Simulation summary

We ran r2SCAN on ScCoRuAl [F-43m] and found that its bulk modulus K is 131 GPa.
When Sr6In2N [Fm-3m, No. 225] is calculated with r2SCAN, the bulk modulus K is 26 GPa.
We ran EAM (force field) on TiPtAuCu [I-4m2] and found that its bulk modulus K is 169 GPa.
When Ho5Pd2In4 [Pbam, No. 55] is calculated with r2SCAN, the bulk modulus K is 75 GPa.
In experiments on InTe (I4/mcm), the bulk modulus is 28.7 GPa (high-pressure diffraction). When InTe [R3m, No. 160] is calculated with r²SCAN+rVV10, the bulk modulus K is 23 GPa.
We ran r2SCAN on Sc3Ru2Au [P4/mmm, No. 123] and found that its bulk modulus K is 139 GPa.
When MgB2N2 [R-3m, No. 166] is calculated with r2SCAN, the bulk modulus K is 259 GPa.
When In3Te4 [R-3m] is calculated with r²SCAN+rVV10, the bulk modulus K is 34 GPa.